crystal, space group, case, method, remark, result, expt.
Fe₂Mg₂OTe₃, #115, parallel spin configuration, N12, -, largest on-site spin moment 2.278 μ_B, -
MgAg₂MnO₄, #10, "(001) biaxial strain, ε = -2.25%", mBJ, -, largest on-site spin moment 2.572 μ_B, -
Ba₂CuNiO₄, #12, "(001) biaxial strain, ε = -2%", r2SCAN+rVV10, -, largest on-site spin moment 0.561 μ_B; strain energy E_s 8.339 meV/atom; direction-averaged in-plane stress σ_ip (positive for tension) -4.429 GPa, -
Mg₂HgMnTe₄, #156, -, r2SCAN, not the ground state, largest on-site spin moment 4.453 μ_B; median of the optical transition energies 4.833 eV, -
Sr2CrNbO6, C2/m, spins alternating (001) planes, r2SCAN, -, largest on-site spin moment 2.709 μ_B, -
plutonium(III) oxysulfide, #164, -, optPBE-vdW, -, largest on-site spin moment 4.966 μ_B, -
HfVS4, P-3m1, -, HSE06+D3(BJ), -, largest on-site spin moment 1.102 μ_B, -
potassium chromite(112̄0) surface, #194, film thickness 7.6 Å, HSEsol, not the ground state, largest on-site spin moment 2.659 μ_B, -
Cu2CoI4, Fmm2, +1.5% biaxial strain in the (001) plane, LDA, -, largest on-site spin moment 2.128 μ_B, -
manganese telluride, #36, [100] axis strained uniaxially by +1.6%, PBEsol+SOC, -, largest on-site spin moment 4.030 μ_B; largest absolute orbital contribution to an atom's magnetic moment 0.036 μ_B, "MnTe (P63/mmc): ordered moment 4.62 μB (for Mn, at 2 K, by neutron diffraction, on a single crystal)"
CdCl2-type cobalt chloride, -, "freestanding sheet, 1-layer", PBEsol, -, largest on-site spin moment 2.517 μ_B, -
iron(II) tantalate, #12, -, LDA, -, largest on-site spin moment 3.588 μ_B, FeTa2O6 (P42/mnm): ordered moment 4.08 μB (for Fe)
wolframite-type nickel molybdate, #13, -, PBEsol+SOC, not the ground state, largest on-site spin moment 1.513 μ_B; largest absolute orbital contribution to an atom's magnetic moment 0.155 μ_B, "NiMoO4 (C2/m): ordered moment 1.62 μB (for Ni, 1.5 K, neutron powder diffraction)"
AgTlCoCl₄, #82, up-up-down spin configuration, r2SCAN, -, largest on-site spin moment 2.573 μ_B; total energy relative to the calculation initialised with parallel magnetic moments 0.776 meV per Co atom, -
defect chalcopyrite manganese gallium selenide, -, "+1% [001] uniaxial strain, lateral dimensions fixed", HSE06, -, largest on-site spin moment 4.497 μ_B; median of the optical transition energies 6.334 eV; strain energy E_s 0.515 meV/atom; uniaxial stress (tension positive) 0.556 GPa, "unstrained MnGa2Se4 (I-4): ordered moment 4.8 μB (for Mn, neutron powder diffraction at 4.2 and 3 K)"
Co₃P₂O₈, #2, -, PBEsol+SOC, -, largest on-site spin moment 2.623 μ_B; largest absolute orbital contribution to an atom's magnetic moment 0.212 μ_B, "Co3P2O8 (P21/c): ordered moment 3.49 μB (single crystal, for Co, 4.2 K, single-crystal neutron diffraction)"